| crystal | space group | system | theory | remark | result | expt. |
|---|---|---|---|---|---|---|
| HgAg2SiSSe3 | Cm | - | HSE06 hybrid DFT | - | lattice constant a 8.143 Å; lattice constant b 8.208 Å; lattice constant c 7.236 Å; density 5.899 g/cm³; mean distance to the nearest neighbour 2.359 Å; β of the conventional cell 123.8 ° | - |
| InSbO3 | R3m | at 3 GPa | r2SCAN meta-GGA | - | lattice constant a 5.923 Å; lattice constant c 7.517 Å; density 6.207 g/cm³; mean distance to the nearest neighbour 2.012 Å; shortest distance from Sb to its first shell of neighbours 1.996 Å; longest distance from Sb to its first shell of neighbours 1.996 Å | - |
| MgTl2CdF6 | P4/mmm | - | HSE06 hybrid DFT | - | lattice constant a 4.311 Å; lattice constant c 8.525 Å; density 6.911 g/cm³; mean distance to the nearest neighbour 2.250 Å; shortest distance from F to its first shell of neighbours 1.936 Å; longest distance from F to its first shell of neighbours 2.156 Å | - |
| BaCa4Te5 | C2/m | -4.5% biaxial strain in the (001) plane | GGA-PBEsol | - | lattice constant a 14.39 Å; lattice constant b 4.336 Å; lattice constant c 11.50 Å; density 4.967 g/cm³; mean distance to the nearest neighbour 3.089 Å; shortest distance from Ba to its first shell of neighbours 3.290 Å | - |
| InTi6Sb2 | P-62m | - | r2SCAN meta-GGA | - | lattice constant a 7.272 Å; lattice constant c 3.736 Å; density 6.266 g/cm³; mean distance to the nearest neighbour 2.749 Å; shortest distance between two atoms 2.653 Å | - |
| Sn4S4SeTe3 | P3m1 | (0001)-plane biaxial strain: -1% | r2SCAN+D3(BJ) | - | lattice constant a 3.800 Å; lattice constant c 25.46 Å; density 5.553 g/cm³; mean distance to the nearest neighbour 2.700 Å; shortest distance from Sn to its first shell of neighbours 2.606 Å; longest distance from Sn to its first shell of neighbours 2.893 Å | - |
| Rb2TeI6 | Fm-3m | - | vdW-DF2 | - | lattice constant a 12.018 Å | - |
| TaZr3C2N2 | R-3m | - | r2SCAN meta-GGA | - | lattice constant a 3.241 Å; lattice constant c 31.75 Å; density 8.736 g/cm³; mean distance to the nearest neighbour 2.276 Å; shortest distance from C to its first shell of neighbours 2.254 Å; longest distance from C to its first shell of neighbours 2.298 Å | - |
| TaZr2S5Te | Cm | - | r2SCAN+D3(BJ) | - | lattice constant a 18.76 Å; lattice constant b 3.588 Å; lattice constant c 6.215 Å; density 5.170 g/cm³; mean distance to the nearest neighbour 2.540 Å; β of the conventional cell 90.22 ° | - |
| ScZnMg11 | C2/m | - | r2SCAN meta-GGA | - | lattice constant a 5.710 Å; lattice constant b 14.25 Å; lattice constant c 7.558 Å | - |
| PtSn2TiSe8 | P3m1 | - | r2SCAN+rVV10 | - | lattice constant a 3.737 Å; lattice constant c 23.95 Å | - |
| antifluorite dimagnesium germanide | - | - | vdW-DF-cx | - | lattice constant a 6.380 Å | a = 6.38 Å (antifluorite, 298 K) |
| Hf3B4 | Immm | 10 GPa | r2SCAN meta-GGA | - | lattice constant a 3.139 Å; lattice constant b 3.445 Å; lattice constant c 14.40 Å; density 12.34 g/cm³; mean distance to the nearest neighbour 2.098 Å; shortest distance from Hf to its first shell of neighbours 2.449 Å | - |
| MnTeMoO6 | - | N replacing O (3-fold site) in a sheet, 1 out of 24 | GGA-PBEsol | not the ground state | lattice constant a 5.000 Å; lattice constant b 5.316 Å; height between the outermost atoms 7.635 Å; mean distance from the doped site to its 3 nearest neighbours 1.995 Å; change in area per atom -0.475 % | - |
| InAgMg2Se4 | I-42m | Au replacing Mg, doped with 25% gold | r2SCAN meta-GGA | - | lattice constant a 6.094 Å; lattice constant c 11.65 Å; mean distance from the doped site to its 4 nearest neighbours 2.588 Å; change in volume per atom -0.436 % | - |
| SnHfO4 | Cmmm | 3 GPa | r2SCAN meta-GGA | - | lattice constant a 6.732 Å; lattice constant b 6.784 Å; lattice constant c 3.189 Å; density 8.237 g/cm³; mean distance to the nearest neighbour 2.061 Å; shortest distance from Sn to its first shell of neighbours 2.053 Å | - |
| HPb2PF10 | P-1 | Ge replacing Pb, 1 out of 4 | r2SCAN+rVV10 | - | lattice constant a 4.539 Å; lattice constant b 4.693 Å; lattice constant c 8.664 Å; mean distance from the doped site to its 5 nearest neighbours 2.244 Å; change in volume per atom -0.803 % | - |
| diberyllium carbide (Be2C) | Fm-3m | - | GGA-PBE | - | lattice constant a 4.334 Å | a = 4.33 Å (CaF2 type) |
| La8As3PSe4 | R-3m | Y replacing La (next to 2 As, 1 P and 3 Se), 1 out of 16 | r2SCAN meta-GGA | - | lattice constant a 8.633 Å; lattice constant c 21.30 Å; mean distance from the doped site to its 6 nearest neighbours 2.977 Å; change in volume per atom -1.018 % | - |
| NiCrSrP2 | F222 | - | r2SCAN meta-GGA | - | lattice constant a 5.394 Å; lattice constant b 5.395 Å; lattice constant c 11.86 Å; density 5.009 g/cm³; mean distance to the nearest neighbour 2.442 Å; mean distance from Sr to its 22 nearest neighbours 3.528 Å | - |
| Ba2TiRuO6 | I4/mmm | - | r2SCAN meta-GGA | - | lattice constant a 5.652 Å; lattice constant c 7.994 Å | - |
| Hg2Cd2S3Te | P4mm | - | r2SCAN meta-GGA | - | lattice constant a 3.836 Å; lattice constant c 13.09 Å; density 7.326 g/cm³; mean distance to the nearest neighbour 2.634 Å | - |
| calcium-ferrite-type CaGa2O4 | Pnma | - | r2SCAN meta-GGA | - | lattice constant a 9.135 Å; lattice constant b 2.991 Å; lattice constant c 10.60 Å; density 5.586 g/cm³; mean distance to the nearest neighbour 2.039 Å | a = 9.125, b = 2.985, c = 10.561 Å (laboratory powder XRD, on the paper's own axes) |
| δ-yttrium sesquisulfide | - | - | HSEsol | - | lattice constant a 10.107 Å; lattice constant b 3.991 Å; lattice constant c 17.411 Å; cell angle β 98.69 degrees | - |
| HfTiSi2O8 | Pm | - | GGA-PBEsol | - | lattice constant a 4.410 Å; lattice constant b 2.891 Å; lattice constant c 9.018 Å | - |
| BiIn2SbO8 | Immm | - | r2SCAN meta-GGA | - | lattice constant a 6.551 Å; lattice constant b 6.728 Å; lattice constant c 7.003 Å; density 7.406 g/cm³; mean distance to the nearest neighbour 2.031 Å | - |
| CdHgSBr | Cmmm | - | r2SCAN-L | - | lattice constant a 9.698 Å; lattice constant b 16.970 Å; lattice constant c 5.473 Å | - |
| PtSn4S10 | C2/m | - | r2SCAN+rVV10 | - | lattice constant a 31.41 Å; lattice constant b 3.640 Å; lattice constant c 5.853 Å; density 4.916 g/cm³; mean distance to the nearest neighbour 2.506 Å; β of the conventional cell 90.42 ° | - |
| SnPdCuAu | Ama2 | - | r2SCAN meta-GGA | - | lattice constant a 4.596 Å; lattice constant b 9.936 Å; lattice constant c 5.749 Å; density 12.29 g/cm³; mean distance to the nearest neighbour 2.694 Å | - |
| LaFeGe3 | I4mm | - | r2SCAN meta-GGA | - | lattice constant a 4.337 Å; lattice constant c 9.957 Å; density 7.318 g/cm³; mean distance to the nearest neighbour 2.467 Å | a = 4.368 Å (single crystal, 300 K, single-crystal X-ray diffraction) |
| C15 V2Ta | - | - | revPBE+D3 | - | lattice constant a 7.004 Å | a = 7.16 Å (diffraction) |
| HfZrSeO5 | Pm | - | r2SCAN+D3(BJ) | - | lattice constant a 4.050 Å; lattice constant b 3.283 Å; lattice constant c 7.999 Å; density 6.722 g/cm³; mean distance to the nearest neighbour 1.923 Å; mean distance from Hf to its 8 nearest neighbours 2.160 Å | - |